| Compound | Space group | Case | Functional | Remark | Result | measured |
|---|---|---|---|---|---|---|
| Tl2CdSnCl6 | R-3 | - | HSE06 hybrid DFT | - | calculated band gap 3.11 eV | - |
| HfTiMnNiSi2 | P21/m | double counting: fixed, bands: pbesol, kelvin: 600 | PBEsol+DMFT at 600 K with a fixed double counting | - | magnetic ions' share of the states at the poorer edge of the gap by DMFT, taken as 0 if there is no gap or a wide band sets it 0.00 % | - |
| ScVO4 | P2/c | (010) surface, 5.2 Å film | r2SCAN meta-GGA | - | mean distance to the nearest neighbour 1.787 Å; distance between the film's outermost nuclei 4.359 Å; shortest distance between two atoms 1.673 Å | - |
| BaSrZr2O6 | Amm2 | -1% biaxial strain in the (100) plane | mBJ | doubtful: the result may have an error that comes from the set-up or the analysis | mean electron mass 0.60 electron masses | - |
| Ti3FeIr2(110) | P4/mmm | thickness t = 10.3 Å | r2SCAN+rVV10 | - | calculated band gap 0.00 eV | - |
| LaPtAl | P-62m | - | r2SCAN meta-GGA | metallic, and in good metals electrons carry most of the heat | bulk over shear modulus 2.77; longitudinal sound speed 3.93 km/s; transverse sound speed 1.94 km/s; mean sound speed 2.18 km/s; Debye temperature 232 K; minimum lattice thermal conductivity 0.56 W/(m K) | - |
| ZnGa5TiN7 | P1 | - | r2SCAN meta-GGA | - | bulk modulus 189 GPa | - |
| LaCu3Sb2 | C2/m | - | r2SCAN+rVV10 | - | net moment 0.00 μB per atom | - |
| Fr2KAuF6 | Fm-3m | - | r2SCAN shifted to the HSE06 gap | - | refractive index at long wavelengths 1.63; electronic permittivity 2.66; refractive index at 589 nm 1.66; Abbe number 24; onset of direct absorption at 1 per μm 3.08 eV; calculated onset above band gap 0.00 eV | - |
| AgTeO2F | P21/m | - | r2SCAN+rVV10 | - | volume 15.6 Å³ per atom | - |
| SnV2O6 | P321 | - | r2SCAN meta-GGA | - | density 5.62 g/cm³; energy above competing phases 118 meV/atom; cohesive energy 5.56 eV/atom | - |
| ordered Hg0.4Zn0.6Se0.8Te0.2 | R3m | - | SevenNet-l3i5 (machine-learned potential) | - | energy of formation -0.44 eV per atom | - |
| NbMo4Si | Amm2 | +2% uniaxial strain along [001], other dimensions held | AM05 | - | density of states within about 0.2 eV of the Fermi level 0.842 states/eV per atom | - |
| CaLaC4 | I41/amd | - | r2SCAN, for the best-conducting or the mean polarisation | - | photon energy at which transitions between bands give an ε2 of 1 for the best-conducting or the mean polarisation 0.51 eV; energy of the lowest plasmon for the best-conducting or the mean polarisation 1.99 eV | - |
| I41/amd MoB(001) on Fm-3m MgO(100) | - | - | r2SCAN+rVV10 with HSE06 band edges | this method failed a lab check: a barrier's change between two metals on one substrate | electron barrier 3.69 eV; hole barrier 3.00 eV | - |
| Ba2AgZn2Al | Ibam | - | r2SCAN meta-GGA | - | colour CIELAB (L*) 81; colour CIELAB (a*) 1; colour CIELAB (b*) 2; colour CIELAB (C*) 2 | - |
| ordered In0.75Ga0.25Bi | I-42m | - | HSE06 hybrid DFT | - | calculated band gap 0.00 eV | - |
| TlAgTcBr6 | P312 | - | HSE06 hybrid DFT | - | calculated band gap 1.76 eV | - |
| La2Si3O9 | P63/m | p-type conduction | r2SCAN + spin-orbit coupling | - | highest power factor over relaxation time (300 K) 11 ×10¹⁰ W/(m K² s); highest power factor over relaxation time (600 K) 16 ×10¹⁰ W/(m K² s); highest power factor over relaxation time (900 K) 17 ×10¹⁰ W/(m K² s) | - |
| CaPb3(100) | Pm-3m | - | r2SCAN meta-GGA | - | surface energy 0.49 J/m² | - |
| Pb6SSe5 | C2/m | biaxial ε_∥ = -0.5%, (100) plane | DFT (PBEsol) | - | volume 27.8 Å³ per atom | - |
| Rb3ErY2S6 | C2/m | - | r2SCAN+rVV10 | 4f levels left out | energy above hull 0.0 meV/atom; density 4.11 g/cm³ | - |
| AcCrMoO6 | P312 | - | r2SCAN+U | - | electron density of states mass 1.5 m_e; effective density of conduction states at 300 K 4.7e+19 per cm³; distance to the next conduction band of its spin 0.20 eV; distance to the conduction bottom of the other spin 0.19 eV; hole mass 2.0 m_e; hole density of states mass 1.9 m_e | - |
| Cs2Rb3KH6 | C2/m | - | r2SCAN+rVV10 | - | distance to the next valence band 0.07 eV | - |
| CrReO4 | C2/m | - | HSE06 hybrid DFT | - | sizes of the largest moments within atomic spheres (Cr) 2.39 μB; sizes of the largest moments within atomic spheres (Re) 0.48 μB | ordered moment = 1.91 μB (for Cr, 2 K, neutron powder diffraction), ordered moment = 0.3 μB (for Re, 2 K, neutron powder diffraction) |
| K2S3 | Cmc21 | (010) surface, ending in K over K and 2 S | r2SCAN+rVV10 | - | filled surface states above valence top 0.28 eV; tensile surface stress averaged over directions 0.1 N/m | - |
| CoCu3Al6 | P3m1 | - | r2SCAN meta-GGA | - | density 4.82 g/cm³; energy above competing phases -11 meV/atom; cohesive energy 4.11 eV/atom; states at Fermi level 0.17 per eV per atom | - |
| Mo3Te4 | R-3 | - | r2SCAN meta-GGA | - | interband ε2 (0.5 eV) 39; interband ε2 (0.75 eV) 23; interband ε2 (1 eV) 11; interband ε2 (1.25 eV) 7.7; interband ε2 (1.5 eV) 6.5; interband ε2 (2 eV) 12 | - |
| AgUBr6 | P-31m | - | r2SCAN+rVV10 | - | sizes of spin moments (with spin-orbit coupling, U) 1.10 μB; net spin moment (with spin-orbit coupling) 0.94 μB per formula unit | - |
| LiHgI3 | Cmc21 | - | AMSET without the carriers' screening of phonons (r2SCAN's bands fitted to HSE06's, with spin-orbit coupling) | - | share of polar phonons in the pure crystal's scattering of electrons at 900 K 96 %; ratio of the best axis's peak power factor with electrons at 900 K by AMSET to the worst axis's at that doping 60.4; peak power factor with electrons at 900 K by AMSET along the best axis 5.9 μW/(cm K²); conductivity with 10¹⁹ electrons per cm³ at 900 K by AMSET 4 S/cm; mobility with 10¹⁹ electrons per cm³ at 900 K by AMSET 3 cm²/(V s) | - |
| KCu3O2(AsO4)2 | C2/m | - | r2SCAN meta-GGA | - | mean Bader basin volume (K) 20.4 Å³; mean Bader basin volume (Cu) 8.6 Å³; mean Bader basin volume (As) 8.2 Å³; mean Bader basin volume (O) 14.7 Å³ | - |
| Ca7RhN6 | Ibam | - | r2SCAN meta-GGA | - | energy of formation -0.77 eV per atom | - |